Computed values

Task: estimate the r²SCAN with HSE06 band edges result for O vacancy in Cd2BeO3 (space group Cmc21) (site 4a at 0 0.41 0.16) (remark: further charges may be stable).
Answer: transition level above valence band (+2/+1) 1.79 eV, transition level below conduction band (+2/+1) 0.36 eV, transition level above valence band (+1/0) 1.93 eV and transition level below conduction band (+1/0) 0.22 eV

Q: What does r2SCAN meta-GGA give for tetragonal La₂RuPdC (space group P4/mmm, No. 123)?
A: The resistivity times mean free path along worst axis is 22.9 ×10⁻¹⁶ Ω m².

Task: estimate the HSE06 hybrid DFT result for the Mg_{Ga}–As_{N} center in wurtzite GaN (remark: As_N–Mg_Ga can rearrange into a lower defect).
Answer: net spin moment (charge 0) 1 μB and net spin moment (charge -1) 0 μB

Task: estimate the r2SCAN meta-GGA result for monoclinic Ga₃PAs₂ (space group C2/m, No. 12) (C2/m ordering, 56% unlike pairs).
Answer: density of states within about 0.4 eV of the Fermi level 0.439 states/eV per atom

Experiment gives Li2O (Fm-3m) a C44 of 59 GPa (300 K, inelastic neutron scattering).
Task: estimate the HSEsol result for α-Li₂O.
Answer: elastic constant C33 226 GPa, elastic constant C44 65.5 GPa and elastic constant C66 65.5 GPa

Q: What does r2SCAN meta-GGA give for tetragonal LaNi₉Si₄ (space group I4/mcm, No. 140)?
A: The field gradient Vzz (La) is 0.79 ×10²¹ V/m², the field gradient's asymmetry (La) is 0.00, the quadrupole coupling size (La) is 3.94 MHz, the highest NQR line (La) is 0.844 MHz, the field gradient Vzz (Si) is -1.57 ×10²¹ V/m² and the field gradient's asymmetry (Si) is 0.76.

Task: estimate the r²SCANh result for distorted perovskite CaHfS₃.
Answer: volume 21.8 Å³ per atom

Q: What does r²SCAN+rVV10 give for triclinic C₁₂H₁₄N₂O₃S (space group P1̄, No. 2)?
A: The hole mass (along c) is 12 m_e.